{"formula": "orthorhombic ordered W0.5Mo0.5Se2", "sg": "Cmm2", "measured": "W0.5Mo0.5Se2 (monolayer, P63/mmc): optical gap = 1.57 eV (monolayer, 300 K, photoluminescence)", "xc": "N12-SX", "computed E_gap [eV]": 1.5}
{"formula": "monoclinic Pb3(IO3)2Cl4", "sg": "C2/c", "xc": "DFT (r2SCAN)", "computed E_gap [eV]": 3.7}
{"formula": "tetragonal ThOTe", "sg": "P4/nmm", "measured": "optical gap = 1.45 eV (at an unstated temperature, by optical absorption, on a single crystal)", "xc": "hybrid DFT (HSE06)", "computed E_gap [eV]": 1.4}
{"formula": "monoclinic RbLi(NO3)2", "sg": "C2/c", "xc": "hybrid DFT (HSE06)", "computed E_gap [eV]": 5.3}
{"formula": "trigonal LiGaUBr6 (lithium gallium uranium bromide)", "sg": "P-31c", "xc": "hybrid DFT (HSE06)", "computed E_gap [eV]": 2.3}
{"formula": "orthorhombic HfMnSi (hafnium manganese silicide)", "sg": "Pnma", "xc": "DFT (r2SCAN)", "computed E_gap [eV]": 0.0}
{"formula": "hexagonal Ru2N (ruthenium nitride)", "sg": "P6_3/mmc", "xc": "HSEsol", "computed E_gap [eV]": 0.0}
{"formula": "RbKMgSnTe4", "sg": "I222", "xc": "DFT-PBEsol", "computed E_gap [eV]": 0.9}